Computed values

Task: estimate the rigid-ion Morse (force field) result for MgZnO₂ (magnesium zinc oxide) [P6̄m2] (ε_[11̄00] = +1%, uniaxial).
Answer: energy difference ΔE with respect to the unstrained lattice 0.205 meV atom⁻¹ and stress along the uniaxial loading direction (positive for tension) 0.617 GPa

Task: estimate the DFT (r2SCAN) result for Hf2In5 [P4/mbm].
Answer: ΔEf -0.25 eV per atom

Task: estimate the r²SCANh result for Tl₂CoPdF₆ (thallium cobalt palladium fluoride) [P4/mmm].
Answer: maximum magnetic moment on an individual atom 2.60 μ_B and saturation magnetic polarisation Js 0.00 T

Task: estimate the DFT (PBEsol) result for the (110) surface plane of Sc₂GaN₃ (scandium gallium nitride) [I4/mmm] (8.8 Å thick).
Answer: E_vac − E_CBM 2.86 eV

Q: What does DFT (r2SCAN) give for P2S3 [C2]?
A: The electronic part of the relative permittivity (εel) is 5.72.

Q: What does r²SCANh give for NaSrP (sodium strontium phosphide) [P6̄2m]?
A: The magnetization M is 0.00 μB/atom.

Task: estimate the DFT (r2SCAN) result for CuGa₂O₄ (copper(II) gallate) [P1̄].
Answer: calculated direct gap Eg^dir 1.61 eV

Task: estimate the DFT (r2SCAN) result for Ir₂SbAsTe₂ [Pc].
Answer: mass per unit volume 10.93 g cm⁻³ and E_coh 4.50 eV per atom

Q: What does DFT (r2SCAN) give for a freestanding sheet of InSbTeSe₂ (remark: doubtful)?
A: The ionization energy is 5.79 eV.

Q: What does hybrid DFT (HSE06) give for LiSbS₂ [Cc]?
A: The calculated direct gap Eg^dir is 1.28 eV and the mass per unit volume is 3.61 g cm⁻³.

Task: estimate the rev-vdW-DF2 result for a slab model of the (112̄0) surface of Th-Hg compound ThHg₂ (thickness ~7 Å, In replacing the outermost Hg atoms).
Answer: work function Φ 4.16 eV

Q: What does DFT (r2SCAN) give for CaCuN (calcium copper nitride) [P4/mmm]?
A: The magnetization M is 0.00 μB/atom.

Task: estimate the DFT (r2SCAN) result for Ba₂N (dibarium nitride) [R3̄m].
Answer: volume per atom 35.6 Å³ per atom
Measurements on it find a volume of 35.03 Å³/atom (293 K, diffraction).

Q: What does hybrid DFT (HSE06) give for AlSbO₄ (aluminum antimonate) [Pnc2]?
A: The calculated direct gap Eg^dir is 4.17 eV, the mass per unit volume is 5.88 g cm⁻³ and the formation energy ΔEcp relative to the most competing phases is 35 meV atom⁻¹.

Q: What does DFT (r2SCAN) give for Mg₃MoN₄ (magnesium molybdenum nitride) [I4̄2m]?
A: The magnetization M is 0.00 μB/atom.

Task: estimate the PET-MAD-S 1.6 (machine-learned potential) result for CdZnSe₂ (cadmium zinc selenide) [P4̄m2] (remark: without LO-TO splitting).
Answer: highest-frequency Γ mode without LO–TO splitting 198 cm-1

Task: estimate the r²SCAN+rVV10, from the optical spectrum result for Tl2PbZr2S4 [P-3m1].
Answer: conduction-electron plasma energy 4.54 eV

Q: What does DFT (PBEsol) give for AuAl₂ (purple plague) [Fm3̄m] (keeping the AuIn₂ lattice)?
A: The avg. NN distance rNN is 2.830 Å and the average distance from the Al site to its 4 nearest neighbors is 2.830 Å.

Q: What does DFT (r2SCAN) give for Cs2Sb4O7 [C2]?
A: The ΔEf is -1.47 eV per atom.

Q: What does DFT (PBEsol) give for BAl₂AsSb₂ [I4̄m2]?
A: The volume per atom is 23.2 Å³ per atom.

Task: estimate the r²SCAN, from the Fermi surface result for Y3Ge5 [Fdd2].
Answer: mean intraband plasma frequency 2.64 eV

Task: estimate the r²SCAN+rVV10 result for YGaGe (yttrium gallium germanide) [I4₁md].
Answer: ΔEf -0.73 eV per atom

Q: What does MACE-MPA-0 (machine-learned potential) give for Be (beryllium) [P6₃/mmc] (at 5 gigapascals) (remark: without LO-TO splitting)?
A: The highest-frequency Γ mode without LO–TO splitting is 729 cm-1.

Q: What does DFT (r2SCAN) give for Pt2SnSb [P-6m2]?
A: The mass per unit volume is 12.74 g cm⁻³, the formation energy ΔEcp relative to the most competing phases is -1 meV atom⁻¹, the E_coh is 4.82 eV per atom and the N(EF) is 0.36 per eV per atom.